First-principles data

AuAsF<sub>7</sub> (P2<sub>1</sub>/c) | r2SCAN+rVV10 | volume: 14.4 Å³/atom
Ta3Al2 (P4/mbm) | r2SCAN+rVV10 | volume: 16.6 Å³/atom
Nb<sub>5</sub>Se<sub>8</sub> (C2/m) | LDA | volume: 19.5 Å³/atom
ordered Cd<sub>0.25</sub>Hg<sub>0.75</sub>S<sub>0.25</sub>Te<sub>0.75</sub> (R3m) | PBEsol | volume: 32.0 Å³/atom
AgYO<sub>2</sub> (P6<sub>3</sub>/mmc) | r2SCAN | volume: 16.5 Å³/atom
BaTiO3 (Amm2) | r2SCAN | volume: 13.0 Å³/atom; vs experiment: volume 12.85 Å³/atom (diffraction)
Co<sub>2</sub>SbO<sub>6</sub> (P-31m) | PET-OMat-S (machine-learned potential) | volume: 9.7 Å³/atom
SbTe<sub>5</sub> (P2/m), (001)-plane biaxial strain: +1% | HSEsol | volume: 31.5 Å³/atom